{"formula": "YCuIn", "sg": "P-62m, No. 189", "xc": "r2SCAN", "plasma energy [eV]": 3.7, "root mean square Fermi speed [×10⁶ m/s]": 0.54, "states of both spins at Fermi level [per eV per atom]": 0.38, "electron phonon coupling lambda": 0.24, "transport electron phonon coupling": 0.30, "phonon energy below which half of the transport coupling lies [meV]": 12}
{"formula": "Sc8InS4", "sg": "I4/m", "xc": "r2SCAN", "plasma energy (a) [eV]": 1.6, "plasma energy (c) [eV]": 2.6}
{"formula": "Sr₂Pd₄Ga₃Al", "sg": "P-4m2, No. 115", "xc": "r2SCAN", "plasma energy (a) [eV]": 5.4, "plasma energy (c) [eV]": 3.8}
{"formula": "Cu7Ge", "sg": "Fm-3m", "xc": "r2SCAN", "plasma energy [eV]": 6.3, "root mean square Fermi speed [×10⁶ m/s]": 0.88, "states of both spins at Fermi level [per eV per atom]": 0.23, "electron phonon coupling lambda": 0.21, "transport electron phonon coupling": 0.22, "phonon energy below which half of the transport coupling lies [meV]": 17}
{"formula": "La₆Ni₆P₁₇", "sg": "I-43m, No. 217", "xc": "r2SCAN", "plasma energy [eV]": 1.6, "root mean square Fermi speed [×10⁶ m/s]": 0.29, "states of both spins at Fermi level [per eV per atom]": 0.22, "electron phonon coupling lambda": 0.21, "transport electron phonon coupling": 0.21, "phonon energy below which half of the transport coupling lies [meV]": 16}
{"formula": "B2 YRh", "xc": "r2SCAN", "plasma energy [eV]": 4.6, "root mean square Fermi speed [×10⁶ m/s]": 0.59, "coupling weighted logarithmic mean phonon energy [meV]": 11, "coupling weighted root mean square phonon energy [meV]": 15, "lambda times mean square phonon energy [meV²]": 23, "phonon energy below which half of lambda lies [meV]": 12}
{"formula": "GdRu₂Si₂", "sg": "I4/mmm, No. 139", "xc": "PBEsol", "plasma energy (carriers by spin, majority) [eV]": 3.6, "states at Fermi level (carriers by spin, majority) [per eV per atom]": 0.22, "electron phonon coupling lambda (carriers by spin, majority)": 0.28, "transport electron phonon coupling (carriers by spin, majority)": 0.30, "plasma energy (carriers by spin, minority) [eV]": 2.9, "states at Fermi level (carriers by spin, minority) [per eV per atom]": 0.26}
{"formula": "TaB", "sg": "Cmcm", "xc": "PBEsol+SOC", "plasma energy [eV]": 4.5, "root mean square Fermi speed [×10⁶ m/s]": 0.66, "coupling weighted logarithmic mean phonon energy [meV]": 30, "coupling weighted root mean square phonon energy [meV]": 43, "lambda times mean square phonon energy [meV²]": 410, "phonon energy below which half of lambda lies [meV]": 23}
{"formula": "ScGe3", "sg": "Cmcm", "xc": "r2SCAN", "plasma energy [eV]": 5.4, "root mean square Fermi speed [×10⁶ m/s]": 0.81, "states of both spins at Fermi level [per eV per atom]": 0.31, "electron phonon coupling lambda": 0.47, "transport electron phonon coupling": 0.54, "phonon energy below which half of the transport coupling lies [meV]": 16}
{"formula": "BaSr₂Al₂Sn₂", "sg": "Immm, No. 71", "xc": "r2SCAN", "plasma energy [eV]": 2.2, "root mean square Fermi speed [×10⁶ m/s]": 0.45, "coupling weighted logarithmic mean phonon energy [meV]": 14, "coupling weighted root mean square phonon energy [meV]": 17, "lambda times mean square phonon energy [meV²]": 92, "phonon energy below which half of lambda lies [meV]": 14}
{"formula": "Ca₂Pd₂Ag", "sg": "Immm, No. 71", "xc": "r2SCAN", "plasma energy [eV]": 4.8, "root mean square Fermi speed [×10⁶ m/s]": 0.80, "coupling weighted logarithmic mean phonon energy [meV]": 10, "coupling weighted root mean square phonon energy [meV]": 14, "lambda times mean square phonon energy [meV²]": 27, "phonon energy below which half of lambda lies [meV]": 9.7}
{"formula": "Y₂Ni₂Ga", "sg": "Immm, No. 71", "xc": "r2SCAN", "plasma energy (a) [eV]": 5.0, "plasma energy (b) [eV]": 2.7, "plasma energy (c) [eV]": 3.9}
{"formula": "L12 LuGa₃", "xc": "r2SCAN", "plasma energy [eV]": 7.5, "root mean square Fermi speed [×10⁶ m/s]": 0.96, "states of both spins at Fermi level [per eV per atom]": 0.43, "electron phonon coupling lambda": 0.62, "transport electron phonon coupling": 0.63, "phonon energy below which half of the transport coupling lies [meV]": 13, "measured": "electron–phonon coupling constant 0.55 (cubic AuCu3-type, single crystal, by McMillan's formula, specific heat with McMillan inversion)"}
{"formula": "LaIr2GeSi", "sg": "I4mm", "xc": "r2SCAN", "plasma energy [eV]": 4.1, "root mean square Fermi speed [×10⁶ m/s]": 0.63, "states of both spins at Fermi level [per eV per atom]": 0.29, "electron phonon coupling lambda": 0.25, "transport electron phonon coupling": 0.25, "phonon energy below which half of the transport coupling lies [meV]": 14}
{"formula": "ErGa₃", "sg": "Pm-3m, No. 221", "xc": "r2SCAN", "plasma energy [eV]": 7.4, "root mean square Fermi speed [×10⁶ m/s]": 0.94, "coupling weighted logarithmic mean phonon energy [meV]": 12, "coupling weighted root mean square phonon energy [meV]": 14, "lambda times mean square phonon energy [meV²]": 140, "phonon energy below which half of lambda lies [meV]": 12}
{"formula": "Fe3C-type Pd₃Si", "xc": "r2SCAN", "plasma energy [eV]": 2.8, "root mean square Fermi speed [×10⁶ m/s]": 0.46, "coupling weighted logarithmic mean phonon energy [meV]": 14, "coupling weighted root mean square phonon energy [meV]": 19, "lambda times mean square phonon energy [meV²]": 62, "phonon energy below which half of lambda lies [meV]": 13}
{"formula": "Nb₂Ni", "sg": "I4/mcm, No. 140", "xc": "r2SCAN", "plasma energy (a) [eV]": 3.7, "plasma energy (c) [eV]": 4.3}
{"formula": "NaZr₂AsTe₂", "sg": "R-3m, No. 166", "xc": "PBEsol+SOC", "plasma energy (a) [eV]": 3.4, "plasma energy (c) [eV]": 0.97}
{"formula": "Ca₂IrPdZn", "sg": "Imm2, No. 44", "xc": "PBEsol+SOC", "plasma energy [eV]": 4.0, "root mean square Fermi speed [×10⁶ m/s]": 0.56, "coupling weighted logarithmic mean phonon energy [meV]": 12, "coupling weighted root mean square phonon energy [meV]": 15, "lambda times mean square phonon energy [meV²]": 48, "phonon energy below which half of lambda lies [meV]": 12}
{"formula": "C11b Hf₂Cu", "xc": "PBEsol+SOC", "plasma energy (a) [eV]": 3.7, "plasma energy (c) [eV]": 2.8}
{"formula": "MgCrPd6", "sg": "P4/mmm", "xc": "PBEsol", "plasma energy (carriers by spin, each) [eV]": 2.4, "states at Fermi level (carriers by spin, each) [per eV per atom]": 0.44, "electron phonon coupling lambda (carriers by spin, each)": 0.23, "transport electron phonon coupling (carriers by spin, each)": 0.26}
{"formula": "LiNi₂Sn", "sg": "Fm-3m, No. 225", "xc": "r2SCAN", "plasma energy [eV]": 6.5, "root mean square Fermi speed [×10⁶ m/s]": 0.61, "coupling weighted logarithmic mean phonon energy [meV]": 8.0, "coupling weighted root mean square phonon energy [meV]": 16, "lambda times mean square phonon energy [meV²]": 90, "phonon energy below which half of lambda lies [meV]": 9.6}
{"formula": "Nb₇B₄C₄", "sg": "Immm, No. 71", "xc": "r2SCAN", "plasma energy [eV]": 3.8, "root mean square Fermi speed [×10⁶ m/s]": 0.57, "states of both spins at Fermi level [per eV per atom]": 0.19, "electron phonon coupling lambda": 0.40, "transport electron phonon coupling": 0.54, "phonon energy below which half of the transport coupling lies [meV]": 24}
{"formula": "luberoite (Pt₅Se₄)", "xc": "PBEsol", "plasma energy [eV]": 3.4, "root mean square Fermi speed [×10⁶ m/s]": 0.49, "coupling weighted logarithmic mean phonon energy [meV]": 13, "coupling weighted root mean square phonon energy [meV]": 17, "lambda times mean square phonon energy [meV²]": 69, "phonon energy below which half of lambda lies [meV]": 13}
{"formula": "PrRh3B2", "sg": "P6/mmm", "xc": "r2SCAN", "plasma energy [eV]": 5.0, "root mean square Fermi speed [×10⁶ m/s]": 0.49, "states of both spins at Fermi level [per eV per atom]": 0.54, "electron phonon coupling lambda": 0.83, "transport electron phonon coupling": 0.96, "phonon energy below which half of the transport coupling lies [meV]": 12}
{"formula": "NbSiAs", "sg": "P4/nmm, No. 129", "xc": "r2SCAN", "plasma energy [eV]": 2.1, "root mean square Fermi speed [×10⁶ m/s]": 0.44, "coupling weighted logarithmic mean phonon energy [meV]": 20, "coupling weighted root mean square phonon energy [meV]": 25, "lambda times mean square phonon energy [meV²]": 100, "phonon energy below which half of lambda lies [meV]": 20}
{"formula": "CsCl-type CaPd", "xc": "r2SCAN", "plasma energy [eV]": 4.8, "root mean square Fermi speed [×10⁶ m/s]": 0.76, "coupling weighted logarithmic mean phonon energy [meV]": 9.3, "coupling weighted root mean square phonon energy [meV]": 14, "lambda times mean square phonon energy [meV²]": 28, "phonon energy below which half of lambda lies [meV]": 8.2}
{"formula": "TbZnSn", "sg": "P6₃/mmc, No. 194", "xc": "r2SCAN", "plasma energy [eV]": 2.3, "root mean square Fermi speed [×10⁶ m/s]": 0.56, "coupling weighted logarithmic mean phonon energy [meV]": 13, "coupling weighted root mean square phonon energy [meV]": 15, "lambda times mean square phonon energy [meV²]": 29, "phonon energy below which half of lambda lies [meV]": 14}
{"formula": "HgSb2", "sg": "P-3m1", "xc": "PBEsol+SOC", "plasma energy [eV]": 5.8, "root mean square Fermi speed [×10⁶ m/s]": 1.01, "coupling weighted logarithmic mean phonon energy [meV]": 6.9, "coupling weighted root mean square phonon energy [meV]": 9.3, "lambda times mean square phonon energy [meV²]": 63, "phonon energy below which half of lambda lies [meV]": 6.7}
{"formula": "Rh₅Ga₆", "sg": "Immm, No. 71", "xc": "r2SCAN", "plasma energy (a) [eV]": 5.5, "plasma energy (b) [eV]": 3.3, "plasma energy (c) [eV]": 3.6}
{"formula": "La₂Ir₂Cu", "sg": "Immm, No. 71", "xc": "PBEsol+SOC", "plasma energy [eV]": 3.8, "root mean square Fermi speed [×10⁶ m/s]": 0.43, "coupling weighted logarithmic mean phonon energy [meV]": 8.2, "coupling weighted root mean square phonon energy [meV]": 9.9, "lambda times mean square phonon energy [meV²]": 61, "phonon energy below which half of lambda lies [meV]": 8.2}
{"formula": "Dy4Sb3", "sg": "I-43d", "xc": "r2SCAN", "plasma energy [eV]": 2.4, "root mean square Fermi speed [×10⁶ m/s]": 0.25, "coupling weighted logarithmic mean phonon energy [meV]": 9.7, "coupling weighted root mean square phonon energy [meV]": 11, "lambda times mean square phonon energy [meV²]": 72, "phonon energy below which half of lambda lies [meV]": 9.7}